At the DFT (r2SCAN) level, hexagonal Ga2 Pd3 Sr1 (P6/mmm, hexagonal) shows a calculated band gap of 0.00 eV.

At the SevenNet-l3i5+D3(BJ) (machine-learned potential) level, a 2D form of rhombohedral Sb2 Se2 Sn1 Te2 (R3m, rhombohedral) (number of layers: 2) shows a cleavage energy of 0.46 J/m².

At the Boltzmann equation in PET-MAD, on a structure that the potential relaxed and DFT didn't level, orthorhombic Ca3 O4 Pt1 (Immm, orthorhombic) (temperature: 300) shows a share of the lattice thermal conductivity that is tunnelling between modes at 300 K by the Boltzmann equation in a learned potential of 11 %, a share of the heat-carrying phonons' scattering that is by four-phonon collisions at 300 K by the Boltzmann equation in a learned potential of 23 % and a free path beyond which half of the heat is carried at 300 K by the Boltzmann equation in a learned potential of 4.3 nm.

At the HSE06@PBE level, CuAu-ordered In0.5Ga0.5P (P-4m2, tetragonal) shows a calculated band gap of 1.77 eV. In the lab, In0.5Ga0.5P (alloy, F-43m) shows a band gap of 1.9 eV (295 K).

At the DFT-LDA level, yavapaiite-type BaGe(PO4)2 (C2/m) shows a formation energy of -2.70 eV per atom.

At the DFT-LDA level, CaPt(CN)2 (Amm2) (compare: mixture) shows a volume in LDA of 15.96 Å³ per atom and a formation energy in LDA of -0.368 eV per atom.

According to r2SCAN+rVV10, monoclinic Ba3 Br2 Ca1 P2 (Cm, monoclinic) has a density of 4.08 g/cm³, an energy above competing phases of 26 meV/atom and a cohesive energy of 4.18 eV/atom.

At the hybrid DFT (HSE06) level, LuF3 (Pnma) shows a calculated least direct gap of 10.02 eV.

At the PET-OMAD-S (machine-learned potential) level, cubic Mo3 Ta1 (Fm-3m, cubic) shows a bulk modulus of 242 GPa.

At the r2SCAN+rVV10 level, trigonal Ge1 I2 Sb1 (P3m1, trigonal) shows a density of 5.29 g/cm³, an energy above competing phases of 35 meV/atom and a cohesive energy of 2.65 eV/atom.

At the DFT (r2SCAN) level, diamond-cubic Ge (Fd-3m, cubic) shows a calculated smallest direct gap of 0.371 eV.

At the hybrid DFT (HSE06) level, LaMg3P3 (P-31m) shows a calculated band gap of 1.60 eV.

At the DFT (PBE) level, cubic Sn1 Y3 (Pm-3m, cubic) shows a net magnetic moment of 0.00 μB per atom.

According to a learned potential, quasi-harmonic to first order, on a structure that the potential relaxed and DFT didn't, orthorhombic Ir1 Si1 Ta1 (Pnma, orthorhombic) has a mean linear thermal expansion at 300 K by a learned potential of 6.0 10⁻⁶/K, a mean linear thermal expansion from 300 to 1000 K by a learned potential of 6.5 10⁻⁶/K, a mean Grüneisen parameter at 300 K by a learned potential of 1.92, a thermal pressure coefficient at 300 K by a learned potential of 4.84 MPa/K, a thermal expansion along a at 300 K by a learned potential of 3.5 10⁻⁶/K and a thermal expansion along b at 300 K by a learned potential of 8.0 10⁻⁶/K.

According to DFT (PBEsol), tetragonal Al1 Ge1 Na1 (P4/nmm, tetragonal) (remark: doubtful) has a resistivity at 300 K of 121.7 μΩ cm. In experiments on it, the resistivity is 300 μΩ cm (anti-PbFCl type, tetragonal, single crystal, in the basal plane, 300 K, four-terminal resistivity).

According to DFT (r2SCAN), GdCo2NiB2 (Cmmm) has a bulk modulus of 200 GPa.

According to DFT (r2SCAN), rhombohedral Ba3 O8 Ta1 V1 (R3m, rhombohedral) has a density of 5.89 g/cm³, an energy above competing phases of 37 meV/atom and a cohesive energy of 6.35 eV/atom.

According to DFT (r2SCAN), C on the N site (next to 1 Ge and 3 Si) in orthorhombic Ge1 N4 Si2 (Imma, orthorhombic) (1 out of 16) has a lattice constant a of 5.604 Å, a lattice constant b of 5.619 Å, a lattice constant c of 7.921 Å, a mean distance from the doped site to its 4 nearest neighbours of 1.944 Å and a change in volume per atom of 1.180 %.

According to PET-OMat-S (machine-learned potential), tetragonal Cu2 Ta1 Ti1 (P4/mmm, tetragonal) (using the TiTaRu2 cell parameters) has a lowest optical phonon at the zone centre (negative if imaginary) of 112.7 cm⁻¹.

At the DFT (r2SCAN) level, Pd3Sn7Sb2 (P-3m1) shows a calculated band gap of 0.00 eV.

At the DFT (r2SCAN) level, tetragonal Ge1 Mn1 Y1 (P4/nmm, tetragonal) shows a volume of 20.0 Å³ per atom. Experiment gives Ge1 Mn1 Y1 (Pnma) a volume of 19.69 Å³/atom (diffraction).

At the DFT (r2SCAN) level, rhombohedral O12 Te1 Tl6 (R-3, rhombohedral) shows a formation energy of -0.89 eV per atom.

At the DFT (PBE) level, tetragonal N1 Sc2 Se1 (P4/mmm, tetragonal) shows a calculated band gap of 0.00 eV.

According to PET-OMAD-S (machine-learned potential), tetragonal Ba1 Mo2 O8 Pb1 (I-4, tetragonal) has a volume of 15.6 Å³ per atom.